Simulation summary

AgZnAl$_2$ (R3m, rhombohedral) by r²SCAN => absorption of a small sphere in water (400 to 700 nm) 5.6 μm²/μm³, absorption of a small sphere in water (700 to 1350 nm) 1.5 μm²/μm³
Ba2CdWO6 (barium cadmium tungsten oxide) (I4/m), at 6 GPa by HSE => lowest optical phonon at the zone centre (negative if imaginary) 46.40 cm⁻¹
PrNiGa (Pnma, orthorhombic) by r²SCAN => shear modulus 30.9 GPa, Young's modulus 82.4 GPa, Poisson ratio 0.33, density 7.75 g/cm³, hydrostatic bulk modulus 82.3 GPa, universal anisotropy index 0.35
C$_{11}$H$_{17}$NO$_5$ (P2$_1$, monoclinic) by r2SCAN+rVV10 => electrons per atom (filled shells, N 2p) 3.5, band centre from the valence band top (filled shells, N 2p) -2.71 eV
C20H16F8I4O4 (P-1) by r2SCAN+rVV10 => electrons per atom (filled shells, C 2p) 2.5, band centre from the valence band top (filled shells, C 2p) -5.54 eV, electrons per atom (filled shells, H 1s) 0.7, band centre from the valence band top (filled shells, H 1s) -5.15 eV, electrons per atom (filled shells, O 2p) 4.5, band centre from the valence band top (filled shells, O 2p) -3.67 eV
V$_3$PtN (Pmmm, orthorhombic) by r²SCAN => net moment 0.00 μB/atom
PdTe2 (C2/m) by r2SCAN+rVV10 => elastic constant (C46) 3.5 GPa
Ti$_7$WN$_8$ (Fm-3m, cubic) by PBEsol+DMFT at 600 K with a fixed double counting => magnetic ions' share of the states at the poorer edge of the gap by DMFT, taken as 0 if there is no gap or a wide band sets it 0.00 %
TaNb2Rh3 (P4/mmm) by r²SCAN => electrons per atom (filled shells, Ta 5d) 3.8, band centre from the Fermi level (filled shells, Ta 5d) -2.74 eV, electrons per atom (filled shells, Nb 4d) 4.1, band centre from the Fermi level (filled shells, Nb 4d) -2.43 eV, electrons per atom (filled shells, Rh 4d) 8.2, band centre from the Fermi level (filled shells, Rh 4d) -3.04 eV
HgIr$_2$S$_4$ (Fd-3m, cubic), at 600 K by r²SCAN => lattice thermal conductivity 3.2 W/(m K), isotopically pure lattice thermal conductivity 3.2 W/(m K), lattice thermal conductivity in 100 nm grains 2.2 W/(m K), lattice thermal diffusivity 1.5 mm²/s, isochoric heat capacity 2.09 MJ/(m³ K), heat capacity weighted anharmonic linewidth percent of frequency 2.6
AlTa$_3$Te$_6$ (Pnma, orthorhombic) by r2SCAN+rVV10 => states at the Fermi level 0.49 per eV per atom
YBiSe$_3$ (P2$_1$/m, monoclinic), Mg$_\text{Y}$, in the growth that favours it most by r2SCAN+rVV10 with HSE06 band edges => formation energy with Fermi level at valence band top (charge +1) 1.72 eV, formation energy with Fermi level at valence band top (charge 0) 1.21 eV, formation energy with Fermi level at valence band top (charge -1) 1.22 eV
Rb$_2$CdGeS$_4$ (I-4, tetragonal) by GGA-PBEsol => elastic constant C13 19.79 GPa, elastic constant C33 25.45 GPa, elastic constant C44 11.42 GPa, Poisson's ratio (Hill average) 0.373, longitudinal speed of sound in a polycrystal 3.232 km/s, transverse speed of sound in a polycrystal 1.455 km/s
HgF (I4/mmm) by r2SCAN+D4 => volume 18.2 Å³/atom; vs experiment: volume = 18.25 Å³/atom (diffraction)
FeIr$_2$Al$_4$ (R-3m, rhombohedral) by r²SCAN => mean Bader charge (Fe) 0.01 e, mean Bader charge (Ir) -4.07 e, mean Bader charge (Al) 2.03 e
PtIr5S8 (F-43m) by r²SCAN => plasma frequency 2.91 eV, rms Fermi velocity 3.03 ×10⁵ m/s, resistivity times mean free path 19.4 ×10⁻¹⁶ Ω m²
Hf$_3$S (R-3c, rhombohedral) by r²SCAN => volume 20.7 Å³/atom
CsUZrTe$_5$ (Pmma, orthorhombic) by r2SCAN+rVV10 => shear modulus 14.3 GPa, Young's modulus 36.0 GPa, Poisson ratio 0.26, density 6.53 g/cm³, hydrostatic bulk modulus 23.6 GPa, universal anisotropy index 1.1
vanadium ferrite (Fe$_2$VO$_4$) (C2/m, monoclinic) by r2SCAN+U => mean Bader charge (Fe) 1.63 e, mean Bader charge (V) 1.97 e, mean Bader charge (O) -1.31 e
Cd$_3$HgZn$_2$S$_6$ (P3m1, trigonal), In$_\text{Cd}$ (site 1 of 3), 1 in 12 by r2SCAN+D4 => substitution energy 1.06 eV
Sc2TiNiCu2Al3 (Amm2) by r²SCAN => electrons per atom (filled shells, Sc 3d) 1.9, band centre from the Fermi level (filled shells, Sc 3d) -1.94 eV, electrons per atom (filled shells, Ti 3d) 2.9, band centre from the Fermi level (filled shells, Ti 3d) -1.62 eV, electrons per atom (filled shells, Ni 3d) 8.9, band centre from the Fermi level (filled shells, Ni 3d) -2.27 eV
K8OBr3Cl3 (R-3m) by r2SCAN+rVV10 shifted to the HSE06 gap => refractive index at long wavelengths 1.54, electronic permittivity 2.37, refractive index at 589 nm 1.56, birefringence at long wavelengths 0.003, birefringence at 589 nm 0.003, Abbe number 30
La$_2$Hf$_2$O$_5$Te$_2$ (I4/mmm, tetragonal) by HSE => computed band gap 2.04 eV
MgCoGa$_2$ (P2$_1$/c, monoclinic) by r²SCAN => bulk modulus 98 GPa